First-principles data

Task: estimate the DFT (LDA) result for TiMoSSe3 in P3m1 (+1.6% biaxial strain in the (0001) plane).
Answer: mean atomic volume 19.8 A^3/atom

Task: estimate the DFT-PBEsol result for Lu2YSiC in Cmcm.
Answer: mean atomic volume 19.8 A^3/atom

Task: estimate the DFT-r2SCAN result for Co4 Ge4 Ta3 in Immm.
Answer: mean atomic volume 13.7 A^3/atom

Task: estimate the SevenNet-0 (machine-learned potential) result for Pb2Mg3S4Se in R3m.
Answer: mean atomic volume 28.1 A^3/atom

Q: What does DFT-r2SCAN give for B1 Nb5 Ru4 in P2/m?
A: The mean atomic volume is 14.9 A^3/atom.

Q: What does DFT-HSE06 give for Ge1 Mo1 O4 in C2/m?
A: The mean atomic volume is 10.1 A^3/atom.

Task: estimate the HSE06+D3 result for Pd1 S24 Sn11 in R-3.
Answer: mean atomic volume 21.4 A^3/atom

Q: What does DFT-r2SCAN give for Rh2PdPt in P4mm?
A: The mean atomic volume is 14.4 A^3/atom.

Task: estimate the DFT-r2SCAN result for Ba4 Ga3 Ir2 in C2/m.
Answer: mean atomic volume 29.4 A^3/atom

Experiment gives BiI (C2/m) a volume of 39.78 Å³/atom (diffraction).
Q: What does r²SCAN+rVV10 give for beta-BiI in C2/m?
A: The mean atomic volume is 40.5 A^3/atom.

Experimentally, TmFeO3 (Pnma) has a volume of 11.10 Å³/atom (diffraction).
Q: What does PBE+U give for TmFeO3 in Pnma?
A: The mean atomic volume is 11.3 A^3/atom.

Q: What does DFT-r2SCAN give for Mg1 Zn5 in P6/mmm?
A: The mean atomic volume is 15.9 A^3/atom.

Q: What does r²SCAN+rVV10 give for Ag3 Bi2 K1 Rb2 in R-3m?
A: The mean atomic volume is 33.2 A^3/atom.

Task: estimate the r²SCAN+U+rVV10 result for KSr2MnBr8 in P2/m.
Answer: mean atomic volume 34.4 A^3/atom

Task: estimate the DFT-r2SCAN result for Sc2Fe3Co in R-3m.
Answer: mean atomic volume 14.5 A^3/atom

Task: estimate the DFT-r2SCAN result for Ba4 Ge5 Si2 in P2/m.
Answer: mean atomic volume 28.3 A^3/atom

Task: estimate the DFT-r2SCAN result for Mg1 Mn1 Ta2 in P4/nmm.
Answer: mean atomic volume 17.2 A^3/atom

Q: What does DFT-r2SCAN give for O2 Ru2 S4 Sr1 in C2 (-2% biaxial strain parallel to (001))?
A: The mean atomic volume is 18.6 A^3/atom.

Task: estimate the DFT-PBEsol result for Co4 In1 Sc5 in P4/mmm.
Answer: mean atomic volume 16.0 A^3/atom

Q: What does DFT-r2SCAN give for H2 Hf1 Se1 in Pmn21?
A: The mean atomic volume is 12.0 A^3/atom.

Q: What does DFT-r2SCAN give for Al1 Cr1 N4 Zn3 in P21/c?
A: The mean atomic volume is 10.7 A^3/atom.

Task: estimate the r²SCAN+U result for Co3 Cu3 O16 Te2 in P1.
Answer: mean atomic volume 10.7 A^3/atom

Task: estimate the DFT-HSE06 result for In1 Ir4 O14 Y3 in R-3m.
Answer: mean atomic volume 11.6 A^3/atom

Task: estimate the r²SCAN+rVV10 result for Rb3As2Cl9 in Pnma.
Answer: mean atomic volume 27.4 A^3/atom